Calculated properties

Task: estimate the HSE06 result for InSnSb (No. 216) (on the lattice of InSnBi).
Answer: density of states within about 0.2 eV of the Fermi level 0.331 states/eV per atom and mean Fermi velocity 6.521 10⁵ m/s

Q: What does r²SCAN+rVV10 give for C24H12I4N2 (P-1)?
A: The field gradient Vzz (N) is -8.10 ×10²¹ V/m², the field gradient's asymmetry (N) is 0.21, the quadrupole coupling size (N) is 4.01 MHz and the highest NQR line (N) is 3.22 MHz.

Task: estimate the r2SCAN result for Mn<sub>2</sub>CoIr (No. 123).
Answer: bulk modulus 168 GPa

Q: What does r2SCAN give for MgInGa (No. 216)?
A: The unscreened plasma energy of free electrons is 4.53 eV, the lowest plasmon is 12.29 eV, the sunlight absorbed by an opaque piece is 39 %, the daylight through a 10 nm film is 7 % and the mean interband ε2 from 800 to 2500 nm is 21.

Task: estimate the r²SCAN+rVV10 and r²SCAN result for Ca2SnTe3 (Immm).
Answer: electron Frohlich coupling 1.06, electron polaron binding 19 meV, electron polaron mass 0.18 m_e, hole Frohlich coupling 1.41, hole polaron binding 25 meV and hole polaron mass 0.44 m_e

Task: estimate the HSE06 result for MgCd<sub>3</sub>Zn<sub>2</sub>S<sub>6</sub> (No. 156).
Answer: theoretical smallest direct gap 2.511 eV and hole mass (harmonic mean over directions) 0.577 m_e

Task: estimate the r2SCAN result for Pd<sub>2</sub>Zn<sub>2</sub>In (No. 127).
Answer: nearest neighbours (Zn–Zn) 2.55 Å, nearest neighbours (Pd–Zn) 2.58 Å and nearest neighbours (Zn–In) 2.87 Å

Q: What does r²SCAN with HSE06's shift give for melt-quenched amorphous Al<sub>0.59</sub>Si<sub>0.22</sub>B<sub>0.19</sub>O<sub>1.61</sub> (remark: a learned potential made the glass)?
A: The theoretical Tauc gap is 6.246 eV and the refractive index at 633 nm is 1.608.

Task: estimate the r²SCAN+rVV10 and r²SCAN result for ZnIn2Te2Se2 (P1).
Answer: largest longitudinal e 0.23 C/m², largest longitudinal d 4.8 pC/N, largest shear d 8.7 pC/N, size of hydrostatic d 0.2 pC/N, largest longitudinal g 48.5 mV m/N and largest thickness coupling k2 0.8 %

Q: What does r²SCAN+U give for Pb<sub>2</sub>Pu<sub>2</sub>O<sub>7</sub> (No. 8)?
A: The energy above hull is 142 meV/atom and the density is 9.35 g/cm³.

Q: What does r²SCAN+rVV10 give for Cs<sub>2</sub>UO<sub>2</sub>Br<sub>4</sub> (No. 14)?
A: The energy above hull is 0.0 meV/atom, the cohesive energy is 4.43 eV/atom, the density is 4.82 g/cm³ and the formation energy with spin-orbit coupling is -2.303 eV/atom.

Q: What does WC give for CrPd<sub>2</sub>Ag (No. 123) (at 16 GPa)?
A: The theoretical band gap is 0.00 eV.

Q: What does r2SCAN give for TiPdPt<sub>2</sub> (No. 123)?
A: The reflectance (450 nm) is 64 %, the reflectance (550 nm) is 63 %, the reflectance (633 nm) is 63 % and the reflectance (650 nm) is 64 %.

Q: What does r²SCAN+rVV10 give for Fm-3m Na2Se(111) on R-3m NiBr2(0001)?
A: The work of separation is 0.226 J/m², the shortest distance across is 3.06 Å and the interface dipole is -0.719 eV.

Task: estimate the r2SCAN result for Sr<sub>5</sub>Ca (No. 38).
Answer: plasma frequency 1.25 eV, rms Fermi velocity 2.87 ×10⁵ m/s, resistivity times mean free path 106 ×10⁻¹⁶ Ω m², lowest plasma frequency 0.91 eV, highest plasma frequency 1.66 eV and resistivity times mean free path along best axis 63.8 ×10⁻¹⁶ Ω m²

Task: estimate the r2SCAN result for Er<sub>2</sub>Ru<sub>2</sub>O<sub>7</sub> (No. 227) (at 300 K).
Answer: cubic forces at classical thermal displacements percent of harmonic 14, four phonon percent of heat carrying phonons scattering 11 and tunnelling percent of conductivity 11

Task: estimate the PBEsol result for cubic SrHfO3 (Pm-3m) (started as Pm-3m).
Answer: theoretical smallest direct gap 3.970 eV
In experiments on SrHfO3 (Pnma), the band gap is 6.1 eV (film, spectroscopic ellipsometry).

Q: What does evGW@r²SCAN give for Li2AuTaSe2S2 (Fmm2) (on the lattice of Li2AgTaSe2S2)?
A: The theoretical smallest direct gap is 2.287 eV.

Q: What does r²SCAN+U give for Mg<sub>3</sub>Cr<sub>2</sub>Si<sub>3</sub>O<sub>12</sub> (No. 230)?
A: The net magnetic moment is 0.00 μB/atom.

Q: What does r²SCAN with HSE06 band edges give for interstitial H (H<sub>i</sub>) in Cd<sub>4</sub>BeS<sub>5</sub> (No. 82) (in the growth that favours it most)?
A: The formation energy with Fermi level in mid gap is 1.45 eV.

Task: estimate the r2SCAN result for Zr4V3WFe4 (Amm2).
Answer: nearest neighbours (V–Fe) 2.51 Å, nearest neighbours (V–W) 2.54 Å and nearest neighbours (Zr–Fe) 2.96 Å

Task: estimate the r²SCAN+rVV10 with HSE06 band edges result for interstitial H in YBiSe3 (P21/m).
Answer: transition level above valence band (+1/-1) 1.25 eV and transition level below conduction band (+1/-1) 0.67 eV

Q: What does PET-OMAD-S (machine-learned potential) give for Au<sub>2</sub>In<sub>2</sub>Sb (No. 164) (-1.5% uniaxial strain along [11-20])?
A: The volume is 23.4 Å³/atom.

Task: estimate the r²SCAN+SOC result for Hf<sub>3</sub>FeC (No. 63).
Answer: orbital moments (spins along b, Fe) 0.043 μB and orbital moments (spins along c, Fe) 0.052 μB